DFT results

## VPd2Au in P4/mmm, at the lattice parameters of VPd2Cu
r2SCAN results
calculated band-gap energy: 0.0 eV

## NaCu2AsSe4 in I-42m
HSE06 results
calculated direct gap Eg^dir: 1.25 eV
calculated band gap including spin-orbit coupling: 1.22 eV

## Y3CrO6 in R-3
r²SCAN+U results
calculated direct gap Eg^dir: 3.35 eV

## ordered In0.75Ga0.25P in P-4m2
HSEsol results
calculated minimum direct band gap: 1.580 eV
lab value: In0.75Ga0.25P (P63mc): band gap = 1.6 eV (nanostructure, 10 K, photoluminescence assigned to band-to-band emission)

## LiBa2GeH in P21/m
r2SCAN results
r2SCAN band gap without spin-orbit coupling: 0.50 eV

## ZnAlCr4S8 in F-43m, at 300 K
r2SCAN results
frequency ω at which the normalized cumulative κL reaches 50%: 56 cm^-1
frequency ω at which the normalized cumulative κL reaches 90%: 147 cm^-1

## In2VTe4 in P-3m1
r²SCAN+rVV10 results
volumetric mass density: 5.69 g cm⁻³
energy above the convex hull of competing phases: -5 meV per atom
atomisation energy per atom: 3.38 eV atom⁻¹

## Al2Sn(BO3)2F2 in I41/amd
r2SCAN results
static εr: 5

## Nb2Rh2InSb in I-42d
r2SCAN results
nearest-neighbour bond length d(Rh–Sb): 2.64 angstrom
nearest-neighbour bond length d(Nb–Rh): 2.66 angstrom
nearest-neighbour bond length d(Rh–In): 2.70 angstrom

## HfZr2Ni2AuZn3 in Amm2
r2SCAN results
magnitude of the Zr quadrupole coupling constant: 11.6 MHz
highest ν_NQR(Zr): 3.43 MHz
principal EFG component Vzz at the Ni site: 6.80 ×10²¹ V/m²
ηQ(Ni): 0.03
magnitude of the Ni quadrupole coupling constant: 26.6 MHz
highest ν_NQR(Ni): 13.3 MHz

## BaTiAs2O8 in P-3, neutral V_As defect, 36-atom supercell, referenced to the pure elements
HSE06 results
remark: doubtful: it includes the strain energy of another functional's geometry
defect formation enthalpy ΔHf: 7.7 eV

## Ba3TeS2 in P-3m1
r²SCAN+rVV10 results
principal EFG component Vzz at the Te site: 4.85 ×10²¹ V/m²
ηQ(Te): 0.00
principal EFG component Vzz at the S site: -0.49 ×10²¹ V/m²
ηQ(S): 0.00
magnitude of the S quadrupole coupling constant: 0.818 MHz
highest ν_NQR(S): 0.409 MHz